Calculations on BiGa3Pt4Sr2 (No. 115) with DFT (r2SCAN) yield a spectral width of the indefinite-permittivity range of 0.00 eV and an average interband dielectric loss factor ε″ over the 800–2500 nm band of 42. Calculations on InMgCsF6 (No. 74) with r²SCAN shifted to the HSE06 gap yield an index of refraction along a at a wavelength of 589 nm of 1.45, an index of refraction for b-polarized light (589 nm) of 1.44 and a n (E ∥ c, λ = 589 nm) of 1.44. Calculations on Ti2O2F3 (Cc) with r²SCAN+U and HSE06 yield an elastic modulus c46 of -14.5 GPa. Calculations on FeAsTe (No. 14) with DFT-PBEsol yield a computed bandgap of 0.63 eV. Calculations on Al2ZnW (No. 119) (external pressure of 15 GPa) with DFT-PBEsol (remark: without LO-TO splitting) yield a highest-frequency Γ mode without LO–TO splitting of 410 1/cm. With DFT (r2SCAN), we obtain for IrFe3Zr2 (No. 166) a volume-specific absorption cross-section σ_abs/V of a small sphere in H₂O (400–700 nm) of 12 μm²/μm³ and a volume-specific absorption cross-section σ_abs/V of a small sphere in H₂O (700–1350 nm) of 3.6 μm²/μm³. With DFT (r2SCAN), we obtain for BiY5 (No. 65) a Vzz at the Bi nucleus of -7.08 ×10²¹ V/m², an asymmetry parameter η of the Bi EFG tensor of 0.29, a Bi quadrupolar coupling magnitude of 72.3 MHz and a highest-frequency Bi NQR line of 12.0 MHz. With r²SCAN+rVV10 with HSE06 band edges, we obtain for a Te-on-W antisite (TeW) in Bi2WO10Te2 (No. 15) a number of singly occupied orbitals in the +1 charge state of 1, a number of singly occupied orbitals in the 0 charge state of 0.00 and a number of singly occupied orbitals in the -2 charge state of 0.00. With r²SCAN+rVV10, we obtain for La2AgScSe5 (Cmc21) an effective electron mass in the a direction of 0.58 m0, a me*[001] of 0.79 m0 and an effective mass of electrons along the crystallographic b axis of 2.8 m0. With r²SCAN+DMFT at 600 K with J = 0.72 eV and a fixed double counting, paramagnetic, we obtain for Al3Mn4Mo2C3 (No. 63) (j: 0.72, double counting: fixed, bands: r2scan, kelvin: 600) an Eg (DMFT, paramagnetic) of 0.0 eV, a maximum single-axis long-lived local moment of the paramagnetic phase from DMFT of 0.82 μ_B and a largest equal-time local moment ⟨m_z²⟩^(1/2) from dynamical mean-field theory (DMFT) of 2.10 μ_B. Calculations on a neutral vacancy on the B sublattice (VB) in barium bismuth oxyborate (No. 2) (28-atom simulation cell, with respect to the elemental phases) with DFT (r2SCAN) yield a formation energy of 9.52 eV. Calculations on CuCoRu (No. 164) with HSE12 yield a magnetization M of 1.09 μB per atom. Calculations on Mg2FeH6 (Fm-3m) with DFT (r2SCAN) yield an orientationally averaged static dielectric constant ε(0) of 16.3, a mean polar optical phonon energy of 52 meV and a mean phonon frequency of 106 meV. Calculations on Fd-3m ZnRh2O4(100) on Pm-3m BaSnO3(100) with r²SCAN+rVV10 with HSE06 band edges yield a valence band lineup (film measured from the substrate) of -0.0888 eV and a conduction band lineup (film measured from the substrate) of 0.261 eV. Calculations on BeCs2SiS4 (No. 70) with r²SCAN+rVV10 shifted to the HSE06 gap yield a direct optical absorption onset E_onset at 1 μm⁻¹ of 4.93 eV, a computed offset of the absorption onset above the band gap of 0.51 eV, a direct optical absorption onset E_onset at 10 μm⁻¹ of 5.44 eV, an absorption coefficient at 589 nm from direct transitions of 0.00 per μm and a theoretical maximum power conversion efficiency of a 0.5 μm thick solar cell from direct absorption of 0.0 %. Calculations on LaZr2Si (Cmcm) with DFT-PBEsol yield a DOS within ~0.4 eV of EF of 1.156 states/eV per atom. With r²SCAN+rVV10, we obtain for Sm2PmK3Se6 (No. 12) (remark: 4f levels left out) an energy above the ground-state hull of 0.0 meV per atom and a ρ_calc of 4.82 g/cm^3. Calculations on NbTaK2O6 (No. 44) with hybrid DFT (HSE06) yield a computed direct gap Eg,dir of 3.563 eV. Calculations on p-type conduction in ZrBa4O6 (No. 167) with HSE06 with spin–orbit coupling yield a maximum power factor per unit relaxation time (PF/τ) at 300 K of 4.8 ×10¹⁰ W/(m K² s), a maximum power factor per unit relaxation time (PF/τ) at 600 K of 10 ×10¹⁰ W/(m K² s) and a maximum power factor per unit relaxation time (PF/τ) at 900 K of 13 ×10¹⁰ W/(m K² s). Calculations on a (100)-oriented RbGeF3 surface (No. 33) with DFT (r2SCAN) yield a surface energy σ of 0.19 J/m^2. As measured, Mg3As2 (Pn-3m) has a volume of 22.70 Å³/atom (diffraction). Calculations on Mg3As2 (I41/acd) with r²SCAN+rVV10 yield a volume per atom of 23.5 Å³/atom. Calculations on Cr2S2BrCl (No. 25) with r²SCAN with spin–orbit coupling yield a spin magnetization μ₀M of 0.55 T. Calculations on Bi3O2S3 (I4/mmm) with G0W0@r²SCAN (with r²SCAN's spin-orbit coupling added) yield a computed direct QP gap (G₀W₀+SOC) of 0.55 eV and a computed direct QP gap minus fundamental QP gap (G_0W_0, SOC included) of 0.00 eV. Calculations on RbH3Te (No. 58) with DFT (r2SCAN) yield a heat of formation of -0.39 eV/atom.